DFT results

Task: estimate the r²SCAN+rVV10 result for LiBaNpSe<sub>3</sub> (Cmcm, no. 63).
Answer: energy above the hull (EAH) 0.0 meV atom⁻¹, cohesive energy E<sub>c</sub> 4.78 eV atom⁻¹, mass density 6.24 g/cm3 and heat of formation with spin-orbit effects included -1.927 eV atom⁻¹

Experimentally, FePd (P4/mmm) has an ordered moment of 3.01 μB (for Fe, extrapolated from room temperature to 0 K, by neutron diffraction). Experimentally, FePd (L1_0, P4/mmm) has a saturation magnetisation of 1.38 T.
Task: estimate the DFT-r2SCAN result for L10 FePd.
Answer: site magnetic moment (max.) 3.26 Bohr magnetons, magnetisation μ<sub>0M</sub> 1.49 T, magnitude of the spin polarisation P at the Fermi energy 59 % and ferromagnetic stabilization energy relative to the lowest competing magnetic order 88 meV per magnetic atom

Q: What does PBEsol+DMFT give for Mo<sub>3</sub>PdSe<sub>8</sub> (R-3, no. 148)?
A: The calculated band gap is 0.0 eV.

Q: What does DFT-r2SCAN give for Y<sub>3</sub>Pd<sub>4</sub>Ge<sub>6</sub> (P2<sub>1</sub>/m, no. 11)?
A: The average QTAIM atomic volume of Y is 16.1 Å^3, the average QTAIM atomic volume of Pd is 20.7 Å^3 and the average QTAIM atomic volume of Ge is 19.2 Å^3.

Q: What does DFT-HSE06 give for CaNbF6 (C2)?
A: The calculated band gap is 2.3 eV.

Task: estimate the r²SCAN+rVV10 result for Co<sub>2</sub>MnSi(111) with a Ga(001) overlayer.
Answer: ideal work of separation (W<sub>sep</sub>) 4.12 J/m2, shortest interatomic distance across the interface 2.30 Å and contact potential difference Φ(film) − Φ(substrate) 0.38 eV

Q: What does r²SCAN+rVV10 with HSE06 band edges give for a vacant O site in C<sub>10</sub>H<sub>12</sub>CdN<sub>4</sub>O<sub>4</sub> (P-1, no. 2) (2i site at (0.13, 0.29, 0.89), in equilibrium with the host's decomposition products)?
A: The formation energy with the Fermi level at midgap is 2.07 eV.

Task: estimate the r²SCAN shifted to the HSE06 gap result for SrBi2HfO6 (R3).
Answer: n(0) 2.21, clamped-ion dielectric permittivity ε(∞) 4.89, n at 589 nm 2.29, birefringence Δn at long wavelengths 0.046, birefringence at a wavelength of 589 nm 0.056 and ν<sub>d</sub> 20

Task: estimate the DFT-r2SCAN result for La<sub>2</sub>Rh<sub>4</sub>ZnSb<sub>3</sub> (P-4m2, no. 115).
Answer: calculated band gap 0.0 eV

Task: estimate the DFT-r2SCAN result for Sc2HfRu3Ge3 (Amm2).
Answer: formation energy per atom -0.8 eV atom⁻¹

Task: estimate the DFT-HSE06 result for Hf on Sc's site in Sc2Se3 (C2/m) (site 4g at 0 0.33 0).
Answer: charge-state transition level (+/0) referenced to the VBM 1.39 eV and charge-state transition level (+/0) under the CBM 0.01 eV

Q: What does DFT-r2SCAN give for Ba<sub>3</sub>In<sub>5</sub> (Cmcm, no. 63)?
A: The volume per atom is 35 Å³ per atom.

Task: estimate the DFT-r2SCAN result for La<sub>2</sub>CuZn<sub>3</sub> (Fmmm, no. 69).
Answer: reflectance (λ = 450 nm) 54 %, reflectance (λ = 550 nm) 64 %, reflectance (λ = 633 nm) 66 % and reflectance (λ = 650 nm) 67 %

Q: What does r²SCAN+rVV10 give for Ba4CaCl10 (R-3m)?
A: The per-atom electron population of the occupied Ba(5p) states is 6.0, the occupied Ba 5p band center relative to the valence band maximum is -10.64 eV, the per-atom electron population of the occupied Cl(3p) states is 5.8 and the occupied Cl 3p band center relative to the valence band maximum is -1.41 eV.

Q: What does DFT-r2SCAN give for ordered Cd<sub>0.5</sub>Zn<sub>0.5</sub>Se (P-4m2, no. 115)?
A: The mass density is 5.44 g/cm3, the energy above the convex hull of competing phases is 15 meV atom⁻¹ and the cohesive energy E<sub>c</sub> is 2.69 eV atom⁻¹.

Q: What does r²SCAN+U give for RbCoF<sub>3</sub> (Cmcm, no. 63)?
A: The shortest Co–F bond length is 2.03 Å and the shortest Rb–F bond length is 2.93 Å.